According to SevenNet-l3i5 (machine-learned potential), Pb2HgTe2Cl2 (space group C2/m) (remark: doubtful: it relaxed to a cell whose proportions differ from the given one's by over 8%) has a frequency of the lowest Γ-point optical mode (negative values denote imaginary frequencies) of 16.79 cm⁻¹. At the r2SCAN level, Pd₃BiAs (space group No. 71) shows a number of 4s electrons per arsenic atom in filled states of 1.6, an arsenic 4s band centre (filled states only, Fermi level at zero) of -11.98 eV, a number of 4p electrons per arsenic atom in filled states of 3.5 and an arsenic 4p band centre (filled states only, Fermi level at zero) of -4.88 eV. At the r2SCAN level, Fe₂IrGe (space group No. 216) shows a magnitude of the Ir spin magnetic moment with spin-orbit coupling of 0.33 μB and a total spin magnetic moment with spin-orbit coupling of 5.54 μB per formula unit. According to r2SCAN, Sc₄O (space group No. 64) has a saturation magnetisation μ_0M_s of 0.30 T and a spin polarization P at the Fermi energy of -50 %. At the r2SCAN level, Pt₃AuSn₆ (space group No. 166) shows a cell volume per atom of 22.3 Å³ per atom. According to r2SCAN, NaAlPH (space group No. 186) (at 10 GPa) has a cell volume per atom of 14.5 Å³ per atom. At the r2SCAN+rVV10 level, Ba₂NiCuSb₂ (space group No. 187) shows an ε2 at 0.5 eV excluding the intraband (Drude) term of 15, an ε2 at 0.75 eV excluding the intraband (Drude) term of 24, an ε2 at 1 eV excluding the intraband (Drude) term of 6.1, an ε2 at 1.25 eV excluding the intraband (Drude) term of 5.9, an ε2 at 1.5 eV excluding the intraband (Drude) term of 9.1 and an ε2 at 2 eV excluding the intraband (Drude) term of 9.5. According to r2SCAN, LaMnSbO (space group P4/nmm) has a m* of holes parallel to the (001) plane of 0.37 m0 and a hole mass parallel to the c-axis of 10 m0. According to r2SCAN, Sc₂MgPt₄Al (space group No. 123) has a Fermi-level DOS projected onto Sc 3d orbitals (per eV per Sc atom) of 0.47, a Fermi-level DOS projected onto Pt 5d orbitals (per eV per Pt atom) of 0.19 and a Fermi-level DOS projected onto Al 3p orbitals (per eV per Al atom) of 0.34. According to r2SCAN+rVV10, Cu6TiNbTe8 (space group P-4m2) has a C11 of 59.3 GPa, a C12 of 22.6 GPa, a C13 of 22.5 GPa, a C33 of 61.6 GPa, a C44 of 20.2 GPa and a C66 of 19.2 GPa. According to r2SCAN, Fe₄Al₃Ge (space group No. 123) has a net spin moment of 0.00 Bohr magnetons per atom. According to HSE06, Li₂CoCrS₄ (space group No. 12) has a calculated electronic band gap of 1.86 eV. At the r2SCAN level, Y₃Co₂Si₇ (space group No. 65) shows a calculated density of 4.89 g cm⁻³. At the HSE06 + spin-orbit coupling level, valence-band holes in Be₄Te₃Se (space group No. 115) shows a S at carrier concentration 1e+18 cm⁻³ and T = 600 K of 519 uV/K, a S at carrier concentration 1e+19 cm⁻³ and T = 600 K of 327 uV/K, a S at carrier concentration 1e+20 cm⁻³ and T = 600 K of 164 uV/K and a S at carrier concentration 1e+21 cm⁻³ and T = 600 K of 48 uV/K. According to r2SCAN+D3, HgSb₄S₈ (space group No. 15) has a cell volume per atom of 24.1 Å³ per atom. When HgSb4S8 (C2/c) is measured, the volume is 24.64 Å³/atom (diffraction). According to HSE06, YFeF6 (space group C2/m) has a calculated electronic band gap of 5.27 eV. At the r2SCAN with HSE06 band edges level, the point defect Si_Al in GaAl₂N₃ (space group No. 8) (Wyckoff position 2a (0.67, 0, 0.33)) shows a charge-state transition level (0/1+) referenced to the VBM of 4.63 eV and a charge-state transition level (0/1+) under the CBM of 0.05 eV. At the HSE06 level, RbNi(CN)₂Br (space group No. 139) shows a calculated minimum direct band gap of 3.83 eV. At the r2SCAN level, LaMg₁₁Zn (space group No. 12) shows a mean Bader effective charge QB of La of 1.09 e and a mean Bader effective charge QB of Zn of -4.63 e. According to r2SCAN+rVV10, CuZrSbO5 (space group Cc) has a calculated density of 6.43 g cm⁻³, a formation energy with respect to competing phases of 70 meV atom⁻¹ and a cohesive energy of the solid of 5.55 eV per atom. At the r2SCAN+rVV10 level, alpha-strontium carbodiimide shows a formation energy of -1.01 eV per atom. Measurements on SrCN2 (phase not stated) find a formation enthalpy of -72.5 kcal/mol, or -0.786 eV/atom (298 K). According to r2SCAN+D3(BJ), GeSbSe3 (space group R-3) (+1% uniaxial strain along [1-100]) has an energy relative to the unstrained structure of 0.500 meV atom⁻¹ and a uniaxial stress σ (positive in tension) of 0.592 GPa. According to r2SCAN shifted to the HSE06 gap + spin-orbit coupling, TlICl (space group No. 139) has a refractive index in the long-wavelength limit of 2.29, an electronic part of the relative permittivity (εel) of 5.26, an index of refraction at 589 nm of 2.53, a zero-frequency electronic birefringence Δn(0) of 0.769, a birefringence value (Δn) at λ = 589 nm of 1.115 and a direct-transition absorption onset at α = 1 × 10⁴ cm⁻¹ of 2.43 eV. According to r2SCAN, CaCuAl (space group Pbcm) has a hyperbolic window width of 0.00 eV and an average interband contribution to Im(ε) in the 800–2500 nm range of 46.